Computed values

Compound & Space group & Method & Result & measured \\
\hline
Y3ONTe2 & #62 & r2SCAN & isochoric heat capacity (50 K) 51.1 J/(mol K); isochoric heat capacity (100 K) 97.3 J/(mol K); isochoric heat capacity (200 K) 137.2 J/(mol K); isochoric heat capacity (298 K) 154.0 J/(mol K); isochoric heat capacity (600 K) 168.7 J/(mol K); isochoric heat capacity (1000 K) 172.2 J/(mol K) & - \\
1T-ZrSe2 & - & r2SCAN+rVV10 & vibrational entropy (50 K) 12.9 J/(mol K); vibrational entropy (100 K) 39.0 J/(mol K); vibrational entropy (200 K) 81.0 J/(mol K); vibrational entropy (298 K) 108.9 J/(mol K); vibrational entropy (600 K) 159.9 J/(mol K); vibrational entropy (1000 K) 197.7 J/(mol K) & - \\
BaMoO3 & #20 & r2SCAN+U & isochoric heat capacity (50 K) 24.5 J/(mol K); isochoric heat capacity (100 K) 51.5 J/(mol K); isochoric heat capacity (200 K) 85.5 J/(mol K); isochoric heat capacity (298 K) 102.0 J/(mol K); isochoric heat capacity (600 K) 118.0 J/(mol K); isochoric heat capacity (1000 K) 122.0 J/(mol K) & BaMoO3 (cubic perovskite, Pm-3m): heat capacity = 103.4 J/(mol K) (powder, 298 K, thermal-relaxation calorimetry) \\
Li11GeAs5 & Cm & r2SCAN & energy above hull 14 meV/atom; cohesive energy 2.81 eV/atom; states at Fermi level 0.02 per eV per atom; unenhanced Sommerfeld coefficient 0.9 mJ/(mol K²); density 3.10 g/cm³ & - \\
CoSn & - & r2SCAN & volume change on forming from the elements -13.07 %; heat of formation -2.34 kJ/mol; energy above competing phases -1.94 kJ/mol; Young's modulus 207.100 GPa; bulk modulus 143.8 GPa; shear modulus 82.2 GPa & - \\
Ca4ZnSn2 & #166 & r2SCAN & energy above hull 48 meV/atom; cohesive energy 2.97 eV/atom; states at Fermi level 0.06 per eV per atom; unenhanced Sommerfeld coefficient 1.05 mJ/(mol K²); density 3.59 g/cm³; formation energy with spin-orbit coupling -0.634 eV/atom & - \\
Cr2RuIr5 & I4/mmm & PBEsol+DMFT & electronic heat capacity coefficient γ 42.200 mJ/(mol K²) & - \\
GaAl2Sb3 & #21 & PET-OMAD-S (machine-learned potential) & lowest optical phonon at the zone centre (negative if imaginary) 58.15 cm⁻¹; mean linear thermal expansion coefficient at 300 K 4.535 10⁻⁶/K; mean Grüneisen parameter at 300 K 0.505; heat capacity at constant pressure at 300 K 138.90 J/(mol K); entropy at 298.15 K 208.26 J/(mol K) & - \\
Sr3Al4Sn2 & P-62m & r2SCAN & energy above hull 104 meV/atom; cohesive energy 3.31 eV/atom; states at Fermi level 0.38 per eV per atom; unenhanced Sommerfeld coefficient 8.10 mJ/(mol K²); density 4.22 g/cm³; formation energy with spin-orbit coupling -0.395 eV/atom & - \\
Ag4Bi2O5 & #52 & r2SCAN & vibrational entropy (50 K) 67 J/(mol K); vibrational entropy (100 K) 153 J/(mol K); vibrational entropy (200 K) 279 J/(mol K); vibrational entropy (298 K) 370 J/(mol K); vibrational entropy (600 K) 548 J/(mol K); vibrational entropy (1000 K) 684 J/(mol K) & - \\
ZrGe & #225 & r2SCAN & energy above hull 20 meV/atom; cohesive energy 5.64 eV/atom; states at Fermi level 0.20 per eV per atom; unenhanced Sommerfeld coefficient 0.94 mJ/(mol K²); density 6.65 g/cm³ & - \\
TaCoGe & P4/nmm & PBEsol+DMFT & electronic heat capacity coefficient γ 3.312 mJ/(mol K²) & - \\
MoIr2Co & #139 & PBEsol+DMFT & electronic heat capacity coefficient γ 17.876 mJ/(mol K²) & - \\
Sr3Pd2Zn9 & #71 & r2SCAN & energy above hull 50 meV/atom; cohesive energy 2.26 eV/atom; states at Fermi level 0.44 per eV per atom; unenhanced Sommerfeld coefficient 14.6 mJ/(mol K²); density 6.42 g/cm³ & - \\
Sr3YS4 & #65 & r2SCAN+rVV10 & energy above hull 36 meV/atom; cohesive energy 5.22 eV/atom; states at Fermi level 0.23 per eV per atom; unenhanced Sommerfeld coefficient 4.40 mJ/(mol K²); density 3.96 g/cm³ & - \\
Co2Al5 & #194 & r2SCAN & isochoric heat capacity (50 K) 14.7 J/(mol K); isochoric heat capacity (100 K) 65.8 J/(mol K); isochoric heat capacity (200 K) 128.1 J/(mol K); isochoric heat capacity (298 K) 150.5 J/(mol K); isochoric heat capacity (600 K) 168.0 J/(mol K); isochoric heat capacity (1000 K) 172.2 J/(mol K) & - \\